First-principles data

| Formula | Space group | Case | Functional | Remark | Result | measured |
|---|---|---|---|---|---|---|
| Ga₃Al₂As₅ (100) surface | Imm2, #44 | 8.1 Å thick layer | DFT-LDA | - | surface EA 4.10 eV | - |
| GdIrSi | Pnma | - | r2SCAN meta-GGA | - | atomic volume 18.2 Å³/atom | - |
| zinc-blende CdTe | F-43m | - | PET-OMat-S (machine-learned potential) | - | atomic volume 36.4 Å³/atom | volume 34.01 Å³/atom (diffraction) |
| NiPd | P4/nmm, #129 | double counting: fixed, kelvin: 600 | PBEsol+DMFT at 600 K with a fixed double counting | - | magnetic-ion PDOS normalized to the total DOS at the poorer DMFT gap edge (0 when the gap is absent or determined by a wide band) 0.0 % | - |
| Mg₄Se₃Te | P3m1, #156 | - | r2SCAN meta-GGA | - | enthalpy of formation -1.35 eV atom⁻¹ | - |
| Pt₂In₃ | P3̄m1, #164 | - | DFT (PBEsol) | - | ρ0 × λ (∥ c) 28.02 10⁻¹⁶ Ω m² | - |
| ScNbO4 | P21/c | - | r2SCAN meta-GGA | - | bulk elastic modulus 204 GPa | - |
| scheelite-type PbMoO₄ | - | - | DFT-LDA | - | atomic volume 14.0 Å³/atom | volume 14.90 Å³/atom (diffraction) |
| Li₂Y₂MoO₅ | C2/c, #15 | - | r2SCAN+U | - | enthalpy of formation -2.75 eV atom⁻¹ | - |
| NaSnI₃ | R3c, #161 | - | HSE06 hybrid DFT | - | theoretical band gap 1.89 eV | - |
| epsilon-ZrH2 | I4/mmm | - | DFT (PBE) | - | mean density of states in a window of roughly ±0.2 eV centred on EF 0.198 states/eV per atom; Fermi velocity averaged over the Fermi surface 4.428 10⁵ m/s; polarization-averaged intraband plasma energy 3.755 eV; in-plane Drude plasma frequency 3.695 eV; c-axis Drude plasma frequency 3.872 eV; directionally averaged resistivity–mean free path product 19.12 10⁻¹⁶ Ω m² | - |
| CaMg₂As₂ | P3̄m1, #164 | - | DFT (PBEsol) | without LO-TO splitting | highest Γ-point phonon frequency 278 cm-1 | - |